Computed values

C18H13N5 (P-1) | r2SCAN+rVV10 | electron effective mass at 10° from c*: 3.9 m_e | electron effective mass at 2° from [1−10]: 7.3 m_e | electron effective mass at 11° from [110]: 28 m_e
Ca2 F5 N1 Sr2 (Immm) | a hybrid's calculation of manganese's light (HSE06 ΔSCF on r2SCAN+U's structure, scaled to measurement) | emission energy E<sub>em</sub> of Mn²⁺: 1.544 eV
Ni2 O6 W1 Zn1 (R3) | r2SCAN+U and HSE06 | second-order elastic constant C<sub>15</sub>: 5.4 GPa
Al4 Co5 In1 (P4/mmm), (110)-oriented surface, 6.0 Å thin film | BEEF-vdW | average DOS within approximately ±0.2 eV of the Fermi level: 0.914 states/eV per atom